Calculated properties

PET-MAD-S 1.6 (machine-learned potential) predicts that Ca3PtAl3Sn2 [#189] has a mean atomic volume of 23 Å³/atom.
HSE predicts that ScZr3 [#187] has a mean atomic volume of 24 Å³/atom.
GGA-PBEsol gives WPt2Ni2 [#12] a mean atomic volume of 13 Å³/atom.
r2SCAN+rVV10 gives CsPtUSe3 [#63] a mean atomic volume of 28 Å³/atom.
r²SCAN gives CsC3ON3 [#14] a mean atomic volume of 18 Å³/atom. When it is measured, the volume is 18.08 Å³/atom (296 K, diffraction).
GGA-PBEsol predicts that BiTeS [#12] (+2% isotropic strain within the (001) plane) has a mean atomic volume of 31 Å³/atom.
r²SCAN gives Fe2Pt5Ge [#55] a mean atomic volume of 15 Å³/atom.
r²SCAN gives SmCo9Si2 [#141] a mean atomic volume of 12 Å³/atom. Experiment gives it a volume of 12.49 Å³/atom (diffraction).
r2SCAN+rVV10 gives K2PtTeSe [#44] a mean atomic volume of 29 Å³/atom.
r²SCAN predicts that Zr5CuPb3 [#193] has a mean atomic volume of 22 Å³/atom.
HISS gives Zr3CuAu2Ga3Sn3 [#2] (-1% isotropic strain within the (010) plane) a mean atomic volume of 18 Å³/atom.
HISS+SOC gives WPtCu [#129] a mean atomic volume of 14 Å³/atom.